Task: estimate the PBEsol+DMFT result for LaFeC2 (lanthanum iron carbide) (Cc, #9).
Answer: electronic heat capacity coefficient 11.872 mJ/(mol K²)

Task: estimate the r²SCAN result for YScSe2 (yttrium scandium selenide) (R-3m, #166).
Answer: energy above the hull (EAH) 26 meV per atom, crystal binding energy relative to isolated atoms 5.20 eV atom⁻¹, density of states at the Fermi energy 0.55 per eV per atom, γ_band 5.20 mJ/(mol K²) and mass density 5.48 g/cm3

Task: estimate the r²SCAN result for SrLa14Mg intermetallic (P4/mmm, #123).
Answer: energy above the hull (EAH) 58 meV per atom, crystal binding energy relative to isolated atoms 3.62 eV atom⁻¹, density of states at the Fermi energy 1.34 per eV per atom, γ_band 50.6 mJ/(mol K²) and mass density 5.79 g/cm3

Q: What does r2SCAN+U give for SrMg14NiO16 (P4/mmm)?
A: The vib. entropy (50 K) is 13 J/(mol K), the vib. entropy (100 K) is 74 J/(mol K), the vib. entropy (200 K) is 298 J/(mol K), the vib. entropy (298 K) is 515 J/(mol K), the vib. entropy (600 K) is 998 J/(mol K) and the vib. entropy (1000 K) is 1389 J/(mol K).

Task: estimate the r2SCAN+U, harmonic result for K2Ti4O9 (potassium titanium oxide) (C2/c, #15).
Answer: ω_upper/ω_lower of the lowest-lying phonon gap (r2SCAN+U, 1 if none) 1.07, phonon zero-point energy E_ZP from r2SCAN with a Hubbard U correction 67.7 meV per atom and phonon entropy at 298 K calculated with r²SCAN+U 291 J/(mol K)

Q: What does PBEsol+DMFT give for YRhPO (P4/nmm, #129)?
A: The electronic heat capacity coefficient is 6.812 mJ/(mol K²).

Task: estimate the PET-OMAD-S (machine-learned potential) result for SrMg2Zr3N6 (C2/m).
Answer: orientation-averaged linear thermal expansion coefficient α_L(300 K) 12.47 10⁻⁶/K, mode-averaged Grüneisen parameter at T = 300 K 2.316, isobaric heat capacity at 300 K 246.8 J/(mol K) and S at 298.15 K 242.5 J/(mol K)

Q: What does PBEsol+DMFT give for CaLaRu2Sn2 intermetallic (P4mm, #99) (under biaxial strain of +1.5% in the (001) plane)?
A: The electronic heat capacity coefficient is 9.102 mJ/(mol K²).

Task: estimate the PBEsol+DMFT result for FeCoSe3 (iron cobalt selenide) (Cmc21, #36).
Answer: electronic heat capacity coefficient 8.765 mJ/(mol K²)

Q: What does r²SCAN give for InAsO4·H2O (P-1, #2)?
A: The vib. entropy (50 K) is 10.8 J/(mol K), the vib. entropy (100 K) is 39.6 J/(mol K), the vib. entropy (200 K) is 99.0 J/(mol K), the vib. entropy (298 K) is 150.3 J/(mol K), the vib. entropy (600 K) is 264.6 J/(mol K) and the vib. entropy (1000 K) is 362.7 J/(mol K).

Q: What does r2SCAN, harmonic, at constant volume give for LiO2 (P63/mmc)?
A: The C_V(298 K) from r2SCAN harmonic phonons is 57.6 J/(mol K).

Q: What does r²SCAN give for Ga2Al4O9 (gallium aluminum oxide) (P-3c1, #165)?
A: The C_V at 50 K is 10 J/(mol K), the C_V at 100 K is 57 J/(mol K), the C_V at 200 K is 172 J/(mol K), the C_V at 298 K is 249 J/(mol K), the C_V at 600 K is 334 J/(mol K) and the C_V at 1000 K is 358 J/(mol K).

Q: What does PBEsol+DMFT give for Ni2AgSb4 (C2/m)?
A: The electronic heat capacity coefficient is 5.719 mJ/(mol K²).

Q: What does r2SCAN+rVV10 give for AuInTe2 (P3m1)?
A: The energy above the hull (EAH) is 68 meV per atom, the crystal binding energy relative to isolated atoms is 3.08 eV atom⁻¹, the density of states at the Fermi energy is 0.18 per eV per atom, the γ_band is 1.72 mJ/(mol K²), the mass density is 7.27 g/cm3 and the E_form (SOC) is -0.202 eV atom⁻¹.

Task: estimate the r2SCAN+rVV10 result for C4H11GaN2S2 (P21/c, #14).
Answer: vib. entropy (50 K) 28 J/(mol K), vib. entropy (100 K) 72 J/(mol K), vib. entropy (200 K) 148 J/(mol K), vib. entropy (298 K) 212 J/(mol K), vib. entropy (600 K) 372 J/(mol K) and vib. entropy (1000 K) 544 J/(mol K)

Q: What does r²SCAN give for B4C (Cm, #8)?
A: The C_V at 50 K is 0.5 J/(mol K), the C_V at 100 K is 4.5 J/(mol K), the C_V at 200 K is 26.0 J/(mol K), the C_V at 298 K is 51.0 J/(mol K), the C_V at 600 K is 95.0 J/(mol K) and the C_V at 1000 K is 112.0 J/(mol K).
Experimentally, B4C (R-3m) has a heat capacity of 52.8 J/(mol K) (298.15 K).